EAM (force field) predicts that tetragonal Zr2Ni (I4/mcm) (+2.4% [100] uniaxial strain, lateral dimensions fixed) has an E_strain of 4.413 meV per atom and a uniaxial stress (tension positive) of 3.212 GPa. rev-vdW-DF2 predicts that PtBr2 (Pnnm) has a heat of formation of -0.14 eV per atom. Measurements on PtBr2 (phase not stated) find a formation enthalpy of -82 kJ/mol (298 K). PET-MAD-S 1.6+D3(BJ) (machine-learned potential) gives a 2D slab of monoclinic BiSb3S3Te3 (Cm) (2 monolayers) a cleavage energy of 0.35 J/m2. r2SCAN+D4 gives monoclinic Hg2(OH)F3·H2O (Pm) an average volume per atom of 12.2 A^3/atom. WC gives tetragonal TaNbN (P4/nmm) a heat of formation of -0.83 eV per atom. r2SCAN+U predicts that rhombohedral Li5Ti3O8 (R-3m) (remark: the magnetic order is undecided) has a net spin moment of 0.00 μB per atom. r2SCAN gives rhombohedral Sc6CrO12 (R-3) an average volume per atom of 10.9 A^3/atom. optB88-vdW gives hexagonal graphite (carbon) (under biaxial strain of +2.4% in the (0001) plane) an average volume per atom of 9.3 A^3/atom. As measured, unstrained C (P63/mmc) has a volume of 8.82 Å³/atom (diffraction). r2SCAN+rVV10 gives rhombohedral Pb3BeF8 (R3) a mass density of 6.91 g/cm3 and a cohesion energy of 4.43 eV per atom. r2SCAN+rVV10 predicts that monoclinic Ba2HgO2I2 (C2/m) has a mass density of 6.29 g/cm3, an E_hull (compound itself excluded from the hull) of -83 meV per atom and a cohesion energy of 4.02 eV per atom. r2SCAN+U+rVV10 gives Fe2Cl3 (Cm) a net spin moment of 0.00 μB per atom. Boltzmann equation in PET-MAD, on a structure that the potential relaxed and DFT didn't predicts that orthorhombic potassium cuprate(III) (KCuO2) (Cmcm) (temperature: 300) has an orientationally averaged κ_ph at T = 300 K from the BTE with MLIP force constants of 3.90 W/mK, a lattice thermal conductivity (LTC) along the highest-LTC direction, MLFF-based BTE, 300 K of 9.25 W/mK, a MLIP-BTE phonon thermal conductivity at 300 K, minimised over all directions of 0.98 W/mK, a κ_L anisotropy (max/min) at 300 K from the phonon BTE with an ML potential of 9.45, an isotropic average of κ_l at 300 K in the absence of isotopic disorder (MLFF-based Boltzmann transport calculation) of 3.96 W/mK and an avg. phonon linewidth/frequency (300 K, BTE, ML potential) of 4.6 %.